Computed values

[r2SCAN+rVV10] TiNb2 (space group P21/m), (40-1) surface: specific surface energy = 2.5 J/m2
[HSE06 + SOC] BaAgRhF6 (space group #149), conduction-band electrons: Seebeck coefficient (1e+18 cm⁻³ doping, 900 K) = -831 μV K⁻¹, Seebeck coefficient (1e+19 cm⁻³ doping, 900 K) = -632 μV K⁻¹, Seebeck coefficient (1e+20 cm⁻³ doping, 900 K) = -434 μV K⁻¹, Seebeck coefficient (1e+21 cm⁻³ doping, 900 K) = -234 μV K⁻¹
[r2SCAN + SOC] Mg2Co3Si (space group #194): orbital moment per Co atom (M ∥ c) = 0.083 μB, Co orbital moment for magnetization along the a axis = 0.060 μB
[r2SCAN+U shifted to the HSE06 gap] Li4CoPdO6 (space group #5): direct absorption onset at α = 1 μm⁻¹ = 2.90 eV, calculated energy difference ΔE (absorption onset minus band gap) = 0.17 eV, direct absorption onset at α = 10 μm⁻¹ = 2.97 eV, direct optical absorption coefficient α at λ = 589 nm = 0.00 per μm, limiting efficiency of a 0.5-micrometre-thick solar cell based on the direct absorption spectrum = 5.8 %
[r2SCAN+rVV10 shifted to the HSE06 gap] C21H15FO (space group #5): n_∞ = 1.87, high-frequency dielectric constant = 3.51, index of refraction at 589 nm = 1.98, optical birefringence (λ → ∞) = 0.309, birefringence (λ = 589 nm) = 0.458, Abbe value = 8.3
[r²SCAN] BiRuSbO6 (space group P-31c), (0001) surface, ending in half a plane of Bi over 3 O: mean in-plane tensile surface stress = -0.5 N/m
[r2SCAN + SOC] NaBeGaCl4 (space group #11): spin-splitting energy ΔE (VB) = 0.00 meV, spin-splitting parameter α of the valence band = 0.00 eV Å, spin-splitting energy ΔE (CB) = 0.00 meV, spin-splitting coefficient α for conduction electrons = 0.00 eV Å
[r²SCAN] B19 WIr (space group #51): bulk modulus K = 359 GPa
[r2SCAN+rVV10] W (100)/monolayer WSe2 junction: ideal work of separation (unrelaxed) = 1.656 J/m2, monolayer–substrate separation = 2.39 Å, work function Φ of the contact = 4.208 eV, shift of the vacuum level caused by the 2D overlayer = -0.087 eV
[r2SCAN+rVV10] Li2Ca3Ge2Te4Se2 (space group #166): formation energy = -1.2 eV per atom
[r2SCAN+rVV10] Pd6AgAl2 (space group #69): formation energy = -0.5 eV per atom
[r²SCAN] Zr3V2Ga4 (space group #62): mean atomic volume = 17 Å³/atom; vs expt.: volume = 17.62 Å³/atom (diffraction)
[r2SCAN+rVV10] Ge5SnS5Te (space group P3m1), -2.4% biaxial strain in the (0001) plane (remark: doubtful: it relaxed to a cell whose proportions differ from the given one's by over 8%): lowest Γ-point phonon frequency excluding acoustic modes (imaginary reported as negative) = 15.52 cm⁻¹
[r2SCAN+rVV10 and r2SCAN] W3MoTe2Se6 (space group P-6m2): averaged LO-phonon energy E_LO = 31 meV
[r2SCAN with HSE06 band edges] In2SnO5 (space group #63), In interstitial, in the growth regime where the defect forms most readily (remark: further charges may be stable): defect formation energy at the valence band maximum (q = +3) = -6.88 eV, defect formation energy at the valence band maximum (q = +2) = -4.09 eV
[r2SCAN+rVV10] Ca2SnS4 (space group #65): modulus of rigidity (G) = 30.8 GPa, modulus of elasticity = 76.1 GPa, ν = 0.24, mass density = 3.12 g cm⁻³, bulk modulus under hydrostatic loading = 47.3 GPa, universal anisotropic index = 0.29; vs expt.: Ca2SnS4 (orthorhombic, Pnma): density = 2.9256 g/cm³ (calculated from X-ray cell)